Simulation summary

Compound, Symmetry, System, Theory, Remark, Result, experiment
CdS, "R3m, no. 160", at a pressure of 1.5 GPa, HSE06, -, volume 24.9 Å³/atom, CdS (F-43m) at ambient pressure: volume 24.81 Å³/atom (diffraction)
Lu₂WO₆, "P2₁2₁2₁, no. 19", -, r²SCAN, -, hole mass (along b) 12 m_e; hole mass (along a) 12 m_e; hole mass (along c) 13 m_e, -
Sr3Cu2Sn4, C2/m, "(110) surface, 8.5 Å film", PBEsol, -, density of states within about 0.2 eV of the Fermi level 0.676 states/eV per atom, -
Cu₂CdGeTe₂Se₂, "Fmm2, no. 42", F atom occupying a Se lattice site (F_Se), HSE06, -, transition level above valence band (+1/0) 0.59 eV; transition level below conduction band (+1/0) 0.02 eV, -
Fr₂MnI₅, "I4mm, no. 107", -, r²SCAN+U+rVV10, -, site moments (Mn) 4.27 μB, -
CsCrN₂, "Fd3̄m, no. 227", -, r²SCAN+DMFT at 600 K, -, "magnetic ions' share of the states at the poorer edge of the gap by DMFT, taken as 0 if there is no gap or a wide band sets it 0.00 %", -
Sr₂PbMnO₆, "P2₁/c, no. 14", -, r²SCAN+U, -, energy above hull 50 meV/atom; density 6.90 g/cm³; formation energy with spin-orbit coupling -2.211 eV/atom, -
ZnGe(PO₄)₂, "C2/m, no. 12", -, HSE06, -, calculated least direct gap 5.53 eV; calculated band gap with spin-orbit coupling 5.14 eV, -
gallium replacing silicon at the interface between PtSi(110) and Si(111), -, 1.3 x 10^14 cm^-2, HSE06, an idealized interface; the same calculation in r2SCAN failed its lab check, "energy relative to the main interface site (in place of Si, in the interior of Si) 1.48 eV; energy relative to the main interface site (in place of Si, in the third atomic layer of Si) 1.14 eV; energy relative to the main interface site (in place of Si, in the first atomic layer of PtSi) 0.00 eV; energy relative to the main interface site (in place of Si, in the interior of PtSi) 0.12 eV", -
LiCu₃Ga₄S₈, "P4̄, no. 81", -, r²SCAN, -, mass that the first step takes up as O2 4.4 %, -
BeSiAsP, Cc, -, r²SCAN, -, field gradient Vzz (Be) -0.087 ×10²¹ V/m²; field gradient's asymmetry (Be) 0.87; quadrupole coupling size (Be) 0.112 MHz; highest NQR line (Be) 0.063 MHz; field gradient Vzz (Si) 0.27 ×10²¹ V/m²; field gradient's asymmetry (Si) 0.82, -
Tl₄BrCl₃, "Pmmm, no. 47", -, r²SCAN+rVV10, -, nearest neighbours (Tl–Cl) 3.25 Å; nearest neighbours (Tl–Br) 3.32 Å, -
Ba₂InBi₄, "I4/mmm, no. 139", -, r²SCAN+rVV10, -, plasma frequency 5.37 eV; rms Fermi velocity 10.5 ×10⁵ m/s; resistivity times mean free path 19.0 ×10⁻¹⁶ Ω m²; lowest plasma frequency 1.92 eV; highest plasma frequency 6.43 eV; resistivity times mean free path along best axis 13.6 ×10⁻¹⁶ Ω m², -
Tl₂Ca₃I₈, "C2/m, no. 12", -, r²SCAN+rVV10, -, volume 44.0 Å³/atom, -
LaAsTe(100) deposited on SiGe(110), -, -, r²SCAN+rVV10 with HSE06 band edges, -, conduction offset (film less substrate) -0.56 eV, -
Cr₄SiSe₈, "F4̄3m, no. 216", -, r²SCAN, -, mean phonon frequency (Cr) 220 cm-1; mean phonon frequency (Si) 320 cm-1; mean phonon frequency (Se) 153 cm-1, -
CaMnGeO₄, "Pnma, no. 62", -, r²SCAN+U, -, net magnetic moment 0.00 μB/atom, -
Pb2PtCl6, P21/c, -, r²SCAN+rVV10, -, field gradient Vzz (Pb) 10.7 ×10²¹ V/m²; field gradient's asymmetry (Pb) 0.61, -
V₃S₂, "I4/mmm, no. 139", -, r²SCAN+rVV10, without LO-TO splitting, highest zone-center phonon frequency 413 cm-1, -
gold(111)/lanthanum indate (110), -, -, r²SCAN+rVV10, this method failed a lab check: work of separation, work of separation 0.830 J/m², -
SrMn₃O₄, "P4/mmm, no. 123", keeping the SrCu₃O₄ lattice, PBEsol+DMFT, -, largest lasting moment of a d shell in the paramagnet 4.717 μB; largest instantaneous moment of a d shell 4.745 μB, -
α-SrCr₂O₄, -, evaluated at temperature T = 600 K, r²SCAN+U, -, frequency below which heat is carried in 100 nm grains (50%) 152 cm-1; frequency below which heat is carried in 100 nm grains (90%) 301 cm-1, -
LiY₂AuO₂Te₂, "P4̄m2, no. 115", under uniaxial strain of +1.6% in the [100] direction, OFR2, -, volume 19.4 Å³/atom, -
V3B2, P4/mbm, dilute S solute, r²SCAN, it replaces B, heat of solution at saturation 1.09 eV; change of volume 5.3 Å³ per solute atom, -